At the DFT-r2SCAN level, Ta₆RhPt (Pm-3) (remark: metallic, and in good metals electrons carry most of the heat) shows a Pugh's ratio B/G of 2.10, a vl of 4.83 km/s, a shear-wave speed cs of 2.61 km/s, a mean sound velocity vm of 2.91 km/s, a Debye temperature θD of 336 K and a lower limit of lattice thermal conductivity of 0.84 W/(m·K).
At the MACE-MPA-0 (machine-learned potential) level, AsSeO (I4/mmm) (remark: without LO-TO splitting) shows an ω_max(Γ) of 394 1/cm.
According to DFT-r2SCAN, La₂ZnRhO₆ (R-3) has an ε2 at 0.5 eV excluding the intraband (Drude) term of 9.2, an ε2 at 0.75 eV excluding the intraband (Drude) term of 0.97, an ε2 at 1 eV excluding the intraband (Drude) term of 0.04, an ε2 at 1.25 eV excluding the intraband (Drude) term of 0.42, an ε2 at 1.5 eV excluding the intraband (Drude) term of 1.2 and an ε2 at 2 eV excluding the intraband (Drude) term of 1.3.
At the MGGAC level, GaAl₄BP₆ (P3m1) shows a directional harmonic mean hole mass ⟨1/mh*⟩⁻¹ of 0.414 m0.
According to DFT-r2SCAN, a (10-1) slab of double perovskite Sr₂HoRuO₆ (outermost layer O, subsurface O and O) (remark: 4f levels left out) has an energy of occupied surface states above the valence band maximum of 0.16 eV and a directionally averaged tensile surface stress of 0.7 N/m.
According to r²SCAN with HSE06 band edges, the point defect V_Sr in Sr₃Ta₆Si₄O₂₆ (P-62m) (in the growth that favours it most) has a defect formation energy at the valence band maximum (q = +2) of 1.28 eV, a defect formation energy at the valence band maximum (q = +1) of 1.65 eV and a defect formation energy at the valence band maximum (q = -2) of 5.59 eV.
According to DFT-r2SCAN, Al₃GaP₂Bi₂ (C2) has a cell volume per atom of 25.5 A^3/atom.
According to DFT-r2SCAN, Sc₂FeIr₉ (P4/mmm) has a partial DOS of Sc 3d states at EF per eV and Sc atom of 0.38, a partial DOS of Fe 3d states at EF per eV and Fe atom of 0.58 and a partial DOS of Ir 5d states at EF per eV and Ir atom of 0.83.
According to DFT-r2SCAN, Mg₅Pt₆Ag (Immm) has a DOS at the Fermi level of 0.26 per eV per atom.
According to r²SCAN+D3(BJ), C6H8O5 (P2/c) (at 1 GPa) has a cell volume per atom of 7.7 A^3/atom. When C6H8O5 (P2/c) at ambient pressure is measured, the volume is 8.54 Å³/atom (203 K, diffraction).
According to DFT-r2SCAN, BaSr₂RuO₆ (P2₁/c) has a DOS at the Fermi level of 0.37 per eV per atom.
According to r²SCAN+D3(BJ), AgSb₂F₁₂ (P-1) has an a-axis lattice constant of 5.078 Å, a unit-cell edge length b of 5.429 Å, a cell parameter along the c axis of 8.605 Å, a mass density of 4.562 g/cm^3, an avg. NN distance rNN of 1.912 Å and an average spacing between adjacent layers of 8.327 Å. Experimentally, it has a = 5.224, b = 5.467, c = 8.779 Å (single crystal, single-crystal X-ray diffraction, on the paper's own axes).
According to Stillinger-Weber (force field), Hg₃Zn₂S₄Te (R3m) has a lowest Γ-point phonon frequency excluding acoustic modes (imaginary reported as negative) of 34.17 1/cm.
At the DFT-r2SCAN level, PdCuAg₂ (P4/mmm) shows a CIELAB lightness of 81, a CIELAB a* of 2, a CIELAB b* of 8 and a chroma in the CIE L*a*b* colour space of 9.
At the HSEsol level, cubic Li3Bi (Fm-3m) shows a calculated minimum direct band gap of 1.74 eV, a calculated Eg^SOC of 0.22 eV, a mass density of 5.24 g/cm^3 and a formation energy ΔEcp relative to the most competing phases of -78 meV per atom. In the lab, it shows a band gap of 0.7 eV (thermal gap) and a density of 5.03 g/cm³ (X-ray density).
At the DFT-r2SCAN level, CaRh6Ge3Si (P-6m2) shows a bulk elastic modulus of 190 GPa.
At the r²SCAN shifted to the HSE06 gap level, RbCa₂Ta₃O₁₀ (P4/mmm) shows a n(0) of 1.94, an electronic contribution to the dielectric constant of 3.75, an optical constant n at 589 nm of 1.97, a long-wavelength refractive-index anisotropy of 0.055, a 589 nm birefringence of 0.054 and an Abbe coefficient of 35.
According to r²SCAN shifted to the HSE06 gap, LiTiON (Pmmn) has a calculated excess of the optical onset over the energy gap of 0.18 eV, a photon energy at which the direct absorption coefficient reaches 10 μm⁻¹ of 3.02 eV, a linear absorption coefficient (direct transitions, 589 nm) of 0.00 per μm and a photovoltaic efficiency limit of a 0.5 μm film from direct optical transitions of 13.2 %.
At the DFT-r2SCAN level, ScCrB₄ (Pbam) shows a shortest B–B distance of 1.71 Å, a Cr–B nearest-neighbor distance of 2.22 Å and a Sc–B nearest-neighbor distance of 2.51 Å.
According to r²SCAN+rVV10, C₂₆H₄₈N₂O₄ (P-1) has an electron effective mass of 8.30 m0.
At the DFT-r2SCAN level, Ta₂Pd₅Ir₅ (P2/c) (2 + 2 superlattice) shows a cell volume per atom of 14.9 A^3/atom.
According to r²SCAN+rVV10, Y₈Si₃AsTe₃ (R-3m) has a resistivity × MFP, worst axis of 63.5 ×10⁻¹⁶ Ω m².
According to DFT-r2SCAN, Ag₂MgGeS₄ (Pc) (temperature: 300) has a lattice contribution to the c-axis thermal conductivity at 300 K from Boltzmann transport theory at the r2SCAN level of 0.58 W/(m·K).
At the DFT-r2SCAN level, CaCrMnP₂ (I-4m2) (remark: doubtful: it relaxed to a cell whose proportions differ from the given one's by over 8%) shows a density of states within about 0.2 eV of the Fermi energy of 0.513 states/eV per atom, a degree of spin polarisation around EF of -29.44 % and a largest atomic spin magnetic moment of 2.681 μB.